crystal, space group, functional, remark, result, expt.
ErPtGa, No. 62, r2SCAN, 4f levels left out, convex hull distance ΔE_hull 0.0 meV atom⁻¹; electronic density of states at the Fermi level N(E_F) 0.46 per eV per atom; unrenormalised electronic heat capacity coefficient 3.27 mJ/(mol K²); D_calc 12.64 g/cm3; SOC-corrected formation energy -1.218 eV/atom, -
Hf6MnP2, No. 189, PBEsol+DMFT, -, electronic specific heat coefficient 32.130 mJ/(mol K²), -
La2Ni3SnGe4, No. 115, r2SCAN, -, convex hull distance ΔE_hull 77 meV atom⁻¹; cohesion energy 4.67 eV/atom; electronic density of states at the Fermi level N(E_F) 0.35 per eV per atom; unrenormalised electronic heat capacity coefficient 8.2 mJ/(mol K²); D_calc 7.74 g/cm3; SOC-corrected formation energy -0.612 eV/atom, -
Ba3Si2P4, C2/c, r2SCAN+rVV10, -, phonon entropy at 50 K 40.5 J/(mol K); phonon entropy at 100 K 107.1 J/(mol K); phonon entropy at 200 K 215.1 J/(mol K); phonon entropy at 298 K 292.5 J/(mol K); phonon entropy at 600 K 440.1 J/(mol K); phonon entropy at 1000 K 553.5 J/(mol K), -
Mg6Ir11B5, Pmm2, r2SCAN, -, convex hull distance ΔE_hull 3 meV atom⁻¹; cohesion energy 5.93 eV/atom; electronic density of states at the Fermi level N(E_F) 0.25 per eV per atom; unrenormalised electronic heat capacity coefficient 12.8 mJ/(mol K²); D_calc 13.47 g/cm3; SOC-corrected formation energy -0.478 eV/atom, -
CsRbAgF4, No. 63, r2SCAN, -, convex hull distance ΔE_hull 13 meV atom⁻¹; cohesion energy 3.41 eV/atom; electronic density of states at the Fermi level N(E_F) 0.09 per eV per atom; unrenormalised electronic heat capacity coefficient 1.54 mJ/(mol K²); D_calc 4.78 g/cm3, -
Mg7Si2O8(OH)6 phase A, -, r2SCAN, -, phonon entropy at 50 K 6 J/(mol K); phonon entropy at 100 K 52 J/(mol K); phonon entropy at 200 K 203 J/(mol K); phonon entropy at 298 K 354 J/(mol K); phonon entropy at 600 K 719 J/(mol K); phonon entropy at 1000 K 1035 J/(mol K), -
Ni2RhAl, No. 123, PBEsol+DMFT, -, electronic specific heat coefficient 20.736 mJ/(mol K²), -
Y5Al2O2, No. 74, "r2SCAN, harmonic, at constant volume", -, harmonic phonon specific heat C_ph at 298 K using the r2SCAN functional 203.4 J/(mol K), -
AuCu3-type YSn3, Pm-3m, r2SCAN, -, convex hull distance ΔE_hull 82 meV atom⁻¹; cohesion energy 3.87 eV/atom; electronic density of states at the Fermi level N(E_F) 0.60 per eV per atom; unrenormalised electronic heat capacity coefficient 5.68 mJ/(mol K²); D_calc 7.14 g/cm3; SOC-corrected formation energy -0.397 eV/atom, formation enthalpy -209.2 kJ/mol (calorimetry)
PtPd2, I4/mmm, PBEsol+DMFT, -, electronic specific heat coefficient 13.752 mJ/(mol K²), -
YNi5, No. 191, "PBEsol+DMFT at 600 K with a fixed double counting, paramagnetic", -, energy gap from paramagnetic DMFT 0.0 eV; mass enhancement m*/m from DFT+DMFT 1.68; DMFT Sommerfeld coefficient per mole of formula units 35.7 mJ/(mol K²); largest instantaneous local magnetic moment along one axis from DMFT 1.03 Bohr magnetons; largest long-lived local moment along one axis in paramagnetic DMFT 0.18 Bohr magnetons, "band gap 0 eV (Haucke compound, a metal, no gap), Sommerfeld coefficient 36.42 mJ/(mol K²) (Haucke compound, polycrystal, low-temperature calorimetry)"
Y2Mg2Fe, No. 139, r2SCAN, -, convex hull distance ΔE_hull 112 meV atom⁻¹; cohesion energy 3.24 eV/atom; electronic density of states at the Fermi level N(E_F) 0.69 per eV per atom; unrenormalised electronic heat capacity coefficient 8.15 mJ/(mol K²); D_calc 3.88 g/cm3, -
La6YMg, No. 123, r2SCAN, -, convex hull distance ΔE_hull 26 meV atom⁻¹; cohesion energy 3.69 eV/atom; electronic density of states at the Fermi level N(E_F) 1.10 per eV per atom; unrenormalised electronic heat capacity coefficient 20.80 mJ/(mol K²); D_calc 5.46 g/cm3, -
Sr2Pd21As6, Fm-3m, r2SCAN, -, convex hull distance ΔE_hull 0.0 meV atom⁻¹; cohesion energy 4.17 eV/atom; electronic density of states at the Fermi level N(E_F) 0.28 per eV per atom; unrenormalised electronic heat capacity coefficient 18.9 mJ/(mol K²); D_calc 9.80 g/cm3, -
SrAgGe, No. 44, r2SCAN, -, convex hull distance ΔE_hull 4 meV atom⁻¹; cohesion energy 3.35 eV/atom; electronic density of states at the Fermi level N(E_F) 0.30 per eV per atom; unrenormalised electronic heat capacity coefficient 2.10 mJ/(mol K²); D_calc 6.21 g/cm3, -